Computed values

orthorhombic CrAuGeSe3 (Cmcm) / HSE06 / high-frequency dielectric constant 14.9 / refractive index (RI) 3.87 / birefringence magnitude 0.351 / reflectivity below the band gap 0.347 / αel 25.4 Å³ per formula unit
matlockite-type BaClF (P4/nmm) / r2SCAN / high-frequency dielectric constant 2.81 / vibrational part of the static dielectric constant 5.49 / refractive index (RI) 1.68 / birefringence magnitude 0.012 / reflectivity below the band gap 0.064 / αel 6.32 Å³ per formula unit; vs observed: refractive index 1.64 (tetragonal, single value)
orthorhombic La2SrO4 (Pnma) / r2SCAN / high-frequency dielectric constant 4.17 / lowest Γ-point optical vibrational wavenumber 51 cm⁻¹ / highest Γ-point phonon frequency including LO–TO splitting 568 cm⁻¹ / mean polar phonon frequency 122 cm⁻¹
cubic hafnium disulphide (Fd-3m) / HSE06 / high-frequency dielectric constant 6.69 / refractive index (RI) 2.59 / birefringence magnitude 0.000 / reflectivity below the band gap 0.196 / αel 10.9 Å³ per formula unit; vs observed: HfS2 (CdI2 type, P-3m1): electronic permittivity 6.2 (in the basal plane, 298 K, infrared reflectance); HfS2 (P-3m1): refractive index 2.49
BaDy2O4 (Pnma) / r2SCAN / high-frequency dielectric constant 4.05 / vibrational part of the static dielectric constant 14.2 / refractive index (RI) 2.01 / birefringence magnitude 0.032 / reflectivity below the band gap 0.113 / αel 13.1 Å³ per formula unit
monoclinic Lu3GdS6 (P21/m) / HSE06 / high-frequency dielectric constant 6.14 / refractive index (RI) 2.48 / birefringence magnitude 0.040 / reflectivity below the band gap 0.180 / αel 33.5 Å³ per formula unit
tetragonal AgLa5S8 (I-4) / HSE06 / high-frequency dielectric constant 6.91 / refractive index (RI) 2.63 / birefringence magnitude 0.015 / reflectivity below the band gap 0.201 / αel 52.7 Å³ per formula unit
rhombohedral LaAlO3 (R-3c) / r2SCANh / high-frequency dielectric constant 4.21 / lowest Γ-point optical vibrational wavenumber 40 cm⁻¹ / highest Γ-point phonon frequency including LO–TO splitting 778 cm⁻¹; vs observed: electronic permittivity 4.51 (perovskite, single crystal, FTIR reflectivity with factorized TO-LO fit)
Sr3ScP3 (Pnma) / r2SCAN and r2SCAN+rVV10 / high-frequency dielectric constant 7.08 / vibrational part of the static dielectric constant 7.77 / refractive index (RI) 2.66 / birefringence magnitude 0.041 / reflectivity below the band gap 0.206 / αel 30.9 Å³ per formula unit
tetragonal Y2GeMoO8 (I-4) / r2SCAN / high-frequency dielectric constant 4.36 / vibrational part of the static dielectric constant 11.3 / refractive index (RI) 2.09 / birefringence magnitude 0.080 / reflectivity below the band gap 0.124 / αel 18.1 Å³ per formula unit
orthorhombic AuAsSe (Pca21) / r2SCAN and r2SCAN+rVV10 / high-frequency dielectric constant 16.1 / vibrational part of the static dielectric constant 1.68 / refractive index (RI) 4.02 / birefringence magnitude 1.369 / reflectivity below the band gap 0.362 / αel 13.9 Å³ per formula unit
monoclinic Ta2Zn2O7 (C2/m) / HSE06 / high-frequency dielectric constant 3.60 / refractive index (RI) 1.90 / birefringence magnitude 0.040 / reflectivity below the band gap 0.096 / αel 16.4 Å³ per formula unit
tetragonal Mo4GdNa5O16 (I41/a) / r2SCAN and HSE06 / high-frequency dielectric constant 3.03 / vibrational part of the static dielectric constant 4.61 / refractive index (RI) 1.74 / birefringence magnitude 0.014 / reflectivity below the band gap 0.073 / αel 35.8 Å³ per formula unit
Zr3SiO8 (I-42m) / PBE0 / high-frequency dielectric constant 4.33 / lowest Γ-point optical vibrational wavenumber 128 cm⁻¹ / highest Γ-point phonon frequency including LO–TO splitting 939 cm⁻¹
monoclinic ordered GeSe0.25S1.75 (C2/c) / r2SCAN / high-frequency dielectric constant 5.08
chalcopyrite-type LiPN2 / r2SCANh / high-frequency dielectric constant 3.89 / lowest Γ-point optical vibrational wavenumber 320 cm⁻¹ / highest Γ-point phonon frequency including LO–TO splitting 1202 cm⁻¹
triclinic ZrNa2Ge2O7 (P-1) / r2SCAN / high-frequency dielectric constant 3.15 / vibrational part of the static dielectric constant 8.58 / refractive index (RI) 1.78 / birefringence magnitude 0.073 / reflectivity below the band gap 0.078 / αel 16.1 Å³ per formula unit
CsLu(O2)2 (I41/a) / r2SCANh / high-frequency dielectric constant 2.71 / lowest Γ-point optical vibrational wavenumber -12 cm⁻¹ / highest Γ-point phonon frequency including LO–TO splitting 869 cm⁻¹
monoclinic ReBa2LiN4 (P21/m) / r2SCAN / high-frequency dielectric constant 4.93 / vibrational part of the static dielectric constant 8.55 / refractive index (RI) 2.22 / birefringence magnitude 0.024 / reflectivity below the band gap 0.144 / αel 18.7 Å³ per formula unit
orthorhombic ZnMg2Se2S (Cmc21) / HSE06 / high-frequency dielectric constant 4.55 / refractive index (RI) 2.13 / birefringence magnitude 0.025 / reflectivity below the band gap 0.131 / αel 18.5 Å³ per formula unit
triclinic chromous phosphate (P-1) / HSE06 / high-frequency dielectric constant 3.11 / refractive index (RI) 1.76 / birefringence magnitude 0.065 / reflectivity below the band gap 0.076 / αel 15.3 Å³ per formula unit
rhombohedral CeLi8O6 (R-3) / r2SCAN / high-frequency dielectric constant 3.39 / vibrational part of the static dielectric constant 8.80 / refractive index (RI) 1.84 / birefringence magnitude 0.038 / reflectivity below the band gap 0.088 / αel 15.3 Å³ per formula unit
tetragonal PdGd2BaO5 (P4/mbm) / r2SCAN and HSE06 / high-frequency dielectric constant 4.77 / vibrational part of the static dielectric constant 19.8 / refractive index (RI) 2.18 / birefringence magnitude 0.096 / reflectivity below the band gap 0.138 / αel 17.1 Å³ per formula unit
monoclinic rhenium dioxide trifluoride (P21/c) / HSE06 / high-frequency dielectric constant 2.66 / refractive index (RI) 1.63 / birefringence magnitude 0.114 / reflectivity below the band gap 0.057 / αel 6.68 Å³ per formula unit
trigonal WY2Ba3O9 (P-3m1) / HSE06 / high-frequency dielectric constant 4.06 / refractive index (RI) 2.02 / birefringence magnitude 0.004 / reflectivity below the band gap 0.113 / αel 28.1 Å³ per formula unit
tetragonal Mg5Te4S (I-4m2) / HSE06 / high-frequency dielectric constant 4.83 / refractive index (RI) 2.20 / birefringence magnitude 0.013 / reflectivity below the band gap 0.140 / αel 41.3 Å³ per formula unit
monoclinic TiAlBiCaO6 (Pc) / r2SCANh / high-frequency dielectric constant 5.30 / lowest Γ-point optical vibrational wavenumber 30 cm⁻¹ / highest Γ-point phonon frequency including LO–TO splitting 782 cm⁻¹
monoclinic Pb2CuB2O6 (P21/c) / HSE06 / high-frequency dielectric constant 4.28 / refractive index (RI) 2.07 / birefringence magnitude 0.133 / reflectivity below the band gap 0.121 / αel 17.4 Å³ per formula unit
monoclinic yttrium metaphosphate (P21/m) / HSE06 / high-frequency dielectric constant 2.38 / refractive index (RI) 1.54 / birefringence magnitude 0.022 / reflectivity below the band gap 0.046 / αel 14.2 Å³ per formula unit
orthorhombic yttrium indium oxide (Pnma) / HSE06 / high-frequency dielectric constant 4.01 / lowest Γ-point optical vibrational wavenumber 55 cm⁻¹ / highest Γ-point phonon frequency including LO–TO splitting 671 cm⁻¹
sillenite-type Bi12GeO20 / HSE06 / high-frequency dielectric constant 5.36 / refractive index (RI) 2.32 / birefringence magnitude 0.000 / reflectivity below the band gap 0.158 / αel 74.9 Å³ per formula unit; vs observed: refractive index 2.55
tetragonal IrSnIn5Si2O8S (I4) / r2SCANh / high-frequency dielectric constant 6.01 / lowest Γ-point optical vibrational wavenumber -73 cm⁻¹ / highest Γ-point phonon frequency including LO–TO splitting 928 cm⁻¹